Computed values

Cu4CdZnSn2S8 (No. 111) was studied in r²SCAN, where its phonon entropy Sph(50 K) equals 70 J/(mol K), its phonon entropy Sph(100 K) equals 189 J/(mol K), its phonon entropy Sph(200 K) equals 386 J/(mol K), its phonon entropy Sph(298 K) equals 525 J/(mol K), its phonon entropy Sph(600 K) equals 790 J/(mol K) and its phonon entropy Sph(1000 K) equals 992 J/(mol K).
Within r2SCAN+rVV10, BaSrMnSe3 (No. 62) is found to have a constant-volume heat capacity at 50 K of 65.4 J/(mol K), a constant-volume heat capacity at 100 K of 114.6 J/(mol K), a constant-volume heat capacity at 200 K of 139.2 J/(mol K), a constant-volume heat capacity at 298 K of 144.6 J/(mol K), a constant-volume heat capacity at 600 K of 148.2 J/(mol K) and a constant-volume heat capacity at 1000 K of 149.4 J/(mol K).
CuAmBr6 (No. 12) was studied in r2SCAN+rVV10, where its energy above hull (E_hull) equals 94 meV atom⁻¹, its crystal binding energy relative to isolated atoms equals 2.94 eV/atom, its electronic density of states at the Fermi level N(EF) equals 0.20 per eV per atom, its bare linear specific-heat coefficient γb equals 3.84 mJ/(mol K²), its volumetric mass density equals 5.45 g/cc and its formation enthalpy with spin-orbit coupling equals -1.016 eV/atom.
Within r²SCAN, Ba8AgIn2 (No. 12) is found to have an energy above hull (E_hull) of 16 meV atom⁻¹, a crystal binding energy relative to isolated atoms of 2.47 eV/atom, an electronic density of states at the Fermi level N(EF) of 0.66 per eV per atom, a bare linear specific-heat coefficient γb of 17.1 mJ/(mol K²) and a volumetric mass density of 4.69 g/cc.
FeCo2 (No. 63) was studied in r²SCAN, where its energy above hull (E_hull) equals 41 meV atom⁻¹, its crystal binding energy relative to isolated atoms equals 4.81 eV/atom, its electronic density of states at the Fermi level N(EF) equals 0.69 per eV per atom, its bare linear specific-heat coefficient γb equals 4.86 mJ/(mol K²) and its volumetric mass density equals 8.56 g/cc.
Cs2RbH3 (No. 164) (element: H) was studied in r2SCAN, harmonic, where its upper-to-lower edge frequency ratio of the lowest phonon band gap (r2SCAN, 1 if no gap) equals 3.27, its phonon zero-point energy computed with the r2SCAN functional equals 51.9 meV atom⁻¹, its harmonic vibrational entropy at 298 K from r2SCAN equals 205.2 J/(mol K), its hydrogen phonon band centre ωav from r2SCAN equals 500 cm^-1, its H-sublattice mean force constant at the r2SCAN level equals 15 N/m and its single-axis r.m.s. atomic displacement √⟨u²⟩ of H at T = 0 K (r2SCAN meta-GGA) equals 0.1883 Å.
Measurements on NiSi2 (Fm-3m) find a melting point of 993 °C, or 1266 K (incongruent (peritectic)). NiSi2 (No. 225) was studied in PET-OMat, by thermodynamic integration, where its Tm (universal MLIP) equals 1245 K, its uMLIP-predicted latent heat of melting equals 81.0 kJ/mol and its volume change on melting (universal potential) equals 4.3 %.
Experimentally, Ag2MoO4 (Fd-3m) has a standard entropy of 220.8 J/(mol K) (298.15 K, low-temperature heat capacity). Within a learned potential, harmonic, on a structure that the potential relaxed and DFT didn't, Ag2MoO4 (Fd-3m) is found to have an upper edge divided by lower edge of the lowest-frequency gap in the phonon spectrum computed with a machine-learning force field (1 without a gap) of 1.42, a zero-point vibrational energy (ZPVE) from a machine-learning interatomic potential of 54.0 meV atom⁻¹ and a MLIP vibrational entropy S_vib at 298 K of 217.0 J/(mol K).
Ni3Se4O2 (No. 146) was studied in PBEsol+DMFT, where its Sommerfeld coefficient equals 12.249 mJ/(mol K²).
Ba4MgAg (No. 123) was studied in r²SCAN, where its energy above hull (E_hull) equals 12 meV atom⁻¹, its crystal binding energy relative to isolated atoms equals 2.22 eV/atom, its electronic density of states at the Fermi level N(EF) equals 0.86 per eV per atom, its bare linear specific-heat coefficient γb equals 12.18 mJ/(mol K²) and its volumetric mass density equals 3.98 g/cc.
Within r²SCAN, BaSr2Ga2Al3 (P63/mmc) is found to have an energy above hull (E_hull) of 0.0 meV atom⁻¹, a crystal binding energy relative to isolated atoms of 3.21 eV/atom, an electronic density of states at the Fermi level N(EF) of 0.35 per eV per atom, a bare linear specific-heat coefficient γb of 6.48 mJ/(mol K²) and a volumetric mass density of 4.23 g/cc.
GaSiCN (No. 156) was studied in PET-OMAD-S (machine-learned potential), where its wavenumber of the lowest-lying optical phonon at the Brillouin zone centre (negative if imaginary) equals 188.9 cm^-1, its mean coefficient of linear thermal expansion at T = 300 K equals 2.692 ppm/°C, its linear thermal expansion coefficient perpendicular to the c axis at 300 K equals 2.447 ppm/°C, its c-axis coefficient of thermal expansion (CTE) at 300 K equals 3.180 ppm/°C, its Grüneisen coefficient at a temperature of 300 K equals 0.663 and its Cp (300 K) equals 63.12 J/(mol K).
Within PBEsol+DMFT, Zr2TiC3 (Immm) is found to have a Sommerfeld coefficient of 2.082 mJ/(mol K²).
Within r²SCAN, Cu3VS2Te2 (Cmm2) is found to have a mean coefficient of linear thermal expansion at T = 300 K of 12.32 ppm/°C, a Grüneisen coefficient at a temperature of 300 K of 0.882, a Cp (300 K) of 185.04 J/(mol K) and a standard entropy at 298.15 K of 262.32 J/(mol K).
Within r²SCAN, CaCo2AsP (No. 107) is found to have an energy above hull (E_hull) of 63 meV atom⁻¹, a crystal binding energy relative to isolated atoms of 4.28 eV/atom, an electronic density of states at the Fermi level N(EF) of 0.43 per eV per atom, a bare linear specific-heat coefficient γb of 5.10 mJ/(mol K²) and a volumetric mass density of 5.79 g/cc.
Within r²SCAN, La3Co7Ni2 (R-3m) is found to have an energy above hull (E_hull) of 90 meV atom⁻¹, a crystal binding energy relative to isolated atoms of 4.53 eV/atom, an electronic density of states at the Fermi level N(EF) of 0.32 per eV per atom, a bare linear specific-heat coefficient γb of 9.0 mJ/(mol K²) and a volumetric mass density of 8.42 g/cc.